DFT results

Formula & Space group & Method & Compression modulus [GPa] & experiment \\
\hline
Ti3Zn2In & P4/mmm & r2SCAN meta-GGA & 109 & - \\
Ti$_2$WCr$_3$C$_6$ & C2/m & SevenNet-0 (machine-learned potential) & 240 & - \\
PdSrAsO$_6$ & P312 & r2SCAN meta-GGA & 113 & - \\
Ru$_3$La$_4$ & C2/m & r2SCAN meta-GGA & 62 & - \\
AlScLa$_3$S$_7$ & P6$_3$ & r2SCAN meta-GGA & 54 & - \\
PtLa$_8$Ge$_5$ & I-4 & r2SCAN meta-GGA & 52 & - \\
Zr8C3N2 & C2/m & r2SCAN meta-GGA & 161 & - \\
stannite ZnCu$_2$GeSe$_4$ & I-42m & r²SCAN+rVV10 & 72 & - \\
Ta$_2$Zr$_2$C$_3$ & R-3m & r2SCAN meta-GGA & 244 & - \\
Sc$_5$Se$_7$ & C2/m & r2SCAN meta-GGA & 74 & - \\
TiCoPdAl & F-43m & r2SCAN meta-GGA & 168 & - \\
Ga$_2$Ag$_3$Sc$_2$ & Cmmm & DFT (PBEsol) & 94 & - \\
SnRh$_4$La$_2$As$_3$ & P-4m2 & r2SCAN meta-GGA & 136 & - \\
Pt2P2HS2Cl & Pc & r2SCAN meta-GGA & 33 & - \\
pyrite-type NiAs$_2$ & Pa-3 & r2SCAN meta-GGA & 127 & - \\
NiIrCoSi$_6$ & P3m1 & MACE-MPA-0 (machine-learned potential) & 175 & - \\
Pd$_4$Hf$_3$ & R-3 & r2SCAN meta-GGA & 170 & - \\
TaRhPd & Cmcm & r2SCAN meta-GGA & 241 & - \\
sodalite-type ZnO & - & r2SCAN meta-GGA & 120 & ZnO (P63mc): bulk modulus = 143 GPa \\
CuSr$_2$Sb$_2$O$_8$ & C2/m & r²SCAN+U & 109 & - \\
CuRhZrSc & F-43m & HISS & 141 & - \\
CaSr$_3$O$_4$ & Cmmm & r2SCAN meta-GGA & 98 & - \\